Computed values

Crystal; Symmetry; System; lab value; Functional; Electronic heat capacity coefficient γ [mJ/(mol K²)]
tetragonal Co4PtAl5; P4/mmm, tetragonal; +3.38% shear strain between [110] and [001]; -; PBEsol+DMFT; 8.58
NiCu; Pm-3m; -; -; PBEsol+DMFT; 17.258
trigonal Ti2VS2Se4; P3m1, trigonal; on the lattice of Nb2VS2Se4; -; PBEsol+DMFT; 18.792
hexagonal NbB2; -; -; Sommerfeld coefficient 2.22 mJ/(mol K²) (roughly, below 10 K, by relaxation calorimetry, on a polycrystal); PBEsol+DMFT; 2.709